DFT results

Task: estimate the r2SCAN with spin–orbit coupling result for Y2MgGe2 [P4/mbm] (remark: The undoped crystal's own electrons and holes change the coefficient by 10 μV/K or more up to 10²¹ per cm³ at 300 K, up to 10²¹ at 600 K and up to 10²¹ at 900 K, and the second set's often at heavier doping and lower temperature too. Those values hang on the overlap, and on giving electrons and holes the same relaxation time. r2SCAN can close a real gap. HSE06 gives these bands no gap).
Answer: undoped conductivity over relaxation time (a, 300 K) 110 ×10¹⁸ per Ω m s, undoped conductivity over relaxation time (a, 600 K) 110 ×10¹⁸ per Ω m s, undoped conductivity over relaxation time (a, 900 K) 110 ×10¹⁸ per Ω m s, undoped conductivity over relaxation time (c, 300 K) 210 ×10¹⁸ per Ω m s, undoped conductivity over relaxation time (c, 600 K) 210 ×10¹⁸ per Ω m s and undoped conductivity over relaxation time (c, 900 K) 210 ×10¹⁸ per Ω m s

Q: What does r2SCAN give for β′-MoO3 [P21/c] (temperature: 300)?
A: The lattice thermal conductivity along c at 300 K by the Boltzmann equation in r2SCAN is 4.88 W/(m K).

Task: estimate the r2SCAN+rVV10 result for bcc Li(110)/orthorhombic antiperovskite Sr₃SiO(100).
Answer: shortest distance across 2.72 Å and interface dipole 1.13 eV

Q: What does r2SCAN+rVV10 give for C₆H₇Br₂NO [#14]?
A: The volume is 12.1 Å³ per atom.
As measured, it has a volume of 12.66 Å³/atom (120 K, diffraction).

Q: What does r2SCAN give for RbB₆ (rubidium hexaboride) [#221]?
A: The wavelength (dip in reflectance) is 580 nm and the reflectance (dip in reflectance) is 0.0 %.

Q: What does phonons at Γ and the response to a field (r2SCAN+rVV10) give for Bi₂CuSe₃Cl [#12] (temperature: 900, bands: hse06, carriers: electrons, doping: 19)?
A: The polar phonon's effective energy is 16 meV.

Q: What does PBEsol give for Mg₂Cu₃S₄Te [#160] (+3% axial strain along [0001] at fixed cross-section)?
A: The lowest optical phonon at the zone centre (negative if imaginary) is 13.80 cm⁻¹.

Task: estimate the r2SCAN+rVV10 with HSE06 band edges result for La on the Ge site in TlLaGeSe₄ [#61].
Answer: zero phonon line (electron capture at charge 0) 1.30 eV, relaxation energy (electron capture at charge 0) 0.55 eV, mean phonon energy (electron capture at charge 0) 18 meV, lower bound on the Huang Rhys factor (electron capture at charge 0) 30.5, classical barrier to nonradiative capture (electron capture at charge 0) 0.26 eV and emission peak if radiative (electron capture at charge 0) 0.75 eV

Q: What does r2SCAN give for Li2TiN2 [P-3m1]?
A: The electron mass (in the ab plane) is 0.67 m_e and the electron mass (along c) is 2.4 m_e.

Q: What does PBEsol give for Ba2SrSnSe3S [Pm]?
A: The computed band gap is 1.55 eV.

Q: What does HSE06 give for YCuZnAs₂ [#156]?
A: The computed band gap is 0.46 eV.

Q: What does r2SCAN+rVV10 give for Zn(0001) on Sc-ended ScB2(11−21) (aluminium diboride structure)?
A: The work of separation is 1.98 J/m² and the spacing is 1.85 Å.